First-principles data

DFT (r2SCAN) run on YMgAg6 (C2/m) finished: density of states at the Fermi level = 0.40 per eV per atom
r2SCAN+rVV10 run on Mo(110) (Im-3m) on Ti2AlC(0001) (P63/mmc) finished: ideal work of separation (W_sep) = 5.02 J m⁻², minimum atom–atom distance between film and substrate = 2.59 Å, contact potential difference (CPD) = -0.00917 eV
DFT (r2SCAN) run on Sm2RuGe2 (C2/m) finished: bulk modulus B_0 = 94 GPa
DFT (r2SCAN) run on Zr2RuAg (P4/mmm) finished: Zr 4d PDOS at E_F (states/eV/Zr atom) = 1.14, Ru 4d PDOS at E_F (states/eV/Ru atom) = 0.41, Ag 4d PDOS at E_F (states/eV/Ag atom) = 0.098
DFT (r2SCAN) run on Fe6CoSi (P4/mmm) finished: plasma energy = 5.21 eV, v_F,rms = 4.81 ×10⁵ m/s, ρ_0λ product = 11.6 ×10⁻¹⁶ Ω m², lowest plasma frequency ω_p = 5.01 eV, largest intraband plasma frequency = 5.59 eV, ρλ along the most favorable axis = 11.2 ×10⁻¹⁶ Ω m²
r2SCAN+rVV10 run on NaPrSnSeS2 (P3m1) finished: density = 4.54 g/cm3
hybrid DFT (HSE06) run on quartz (SiO2) (P3221), complex of substitutional Mg on the Si site and substitutional As on the Si site (Mg_Si–As_Si) (remark: the host may rearrange around As_Si–Mg_Si(+2); shallow levels aren't counted) finished: most positive stable net charge = 2 e
MS-PBEl run on Ti2Nb2WRu3 (I4mm) finished: theoretical electronic band gap = 0.00 eV
PET-OMat-S (machine-learned potential) run on body-centered tetragonal In finished: average volume per atom = 27.5 A^3/atom [expt.: volume = 25.49 Å³/atom (diffraction)]
DFT (r2SCAN) run on Ca4GeP4 (P42/nmc) finished: ε_s = 16.4
DFT (r2SCAN) run on Sc2ZnSnN4 (Pm), neutral vacancy on the Sn sublattice (V_Sn), supercell of 32 atoms finished: average outward breathing displacement of the defect's nearest neighbours = 0.338 Å, maximum atomic displacement in the host lattice = 0.840 Å
DFT (r2SCAN) run on Mg3Pd5Ag (P63/mcm) finished: average volume per atom = 15.7 A^3/atom